r2SCAN shifted to the HSE06 gap predicts that monoclinic double perovskite NbScSr₂O₆ has an onset of direct absorption at 1 per μm of 4.79 eV, a theoretical onset above band gap of 0.20 eV, an onset of direct absorption at 10 per μm of 5.02 eV, a direct absorption at 589 nm of 0.00 per μm and an efficiency of an ideal solar cell 0.5 μm thick by direct absorption of 0.0 %.
r2SCAN+rVV10 with HSE06 band edges gives a fcc Cu(110)/tetragonal AgGaSe₂(101) stack (remark: this method failed a lab check: a barrier's change between two metals on one substrate) an electron barrier of 0.176 eV and a hole barrier of 1.21 eV.
the Hubbard-I limit (on PBEsol, with multiplets scaled to measurement) gives hexagonal TmGeO (P6₃mc, hexagonal) a f ion's valence in the Hubbard-I limit of 3 and an energy to bring an electron from the filled bands into the f shell, in the Hubbard-I limit of 3.2 eV.
rMGGAC gives Z-phase CrTaN (P4/nmm, tetragonal) ((001)-plane biaxial strain: +1.5%) a density of states within about 0.2 eV of the Fermi level of 0.371 states/eV per atom.
r2SCAN meta-GGA gives orthorhombic BiAu (Cmcm, orthorhombic) a permittivity at 633 nm (ε1) of -14 and a permittivity at 633 nm (ε2) of 22.
r2SCAN meta-GGA gives cubic BiGaZr₆ (Pm3̄, cubic) a site moments (Zr) of 0.15 μB.
r2SCAN meta-GGA gives CuTiVS4 (Pmma) a states at the Fermi level of 0.26 per eV per atom.
r2SCAN with spin–orbit coupling gives conduction-band electrons in trigonal Ca₃Te₂S (P3̄m1, trigonal) a highest power factor over relaxation time (300 K) of 11 ×10¹⁰ W/(m K² s), a highest power factor over relaxation time (600 K) of 29 ×10¹⁰ W/(m K² s) and a highest power factor over relaxation time (900 K) of 51 ×10¹⁰ W/(m K² s).
r2SCAN+D3(BJ) predicts that C6H17SbN2O5 (P-1) has a theoretical smallest direct gap of 3.158 eV.
HSE06 hybrid DFT predicts that Ag on Al's site in amorphous Al2O3 (mean over sites) (remark: this method failed its lab check; a learned potential made the glass; the carrier often lies away from the defect) has a transition level above valence band (+1/0) of 0.83 eV and a transition level below conduction band (+1/0) of 4.63 eV.
r2SCAN meta-GGA gives tetragonal TiLaAsO (P4/nmm, tetragonal) an electrons per atom (filled shells, La 5d) of 1.4, a band centre from the Fermi level (filled shells, La 5d) of -4.35 eV, an electrons per atom (filled shells, La 4f) of 0.2, a band centre from the Fermi level (filled shells, La 4f) of -3.71 eV, an electrons per atom (filled shells, Ti 3d) of 2.9 and a band centre from the Fermi level (filled shells, Ti 3d) of -1.63 eV.
r2SCAN meta-GGA predicts that hexagonal Mn₃Mo₂W₂ (P6/mmm, hexagonal) has a largest atomic moment of 2.57 μB, a magnetisation of 0.00 T, a size of the spin polarisation at Fermi level of 0.00 % and a lead of parallel spins over the best other order of -83 meV per magnetic atom.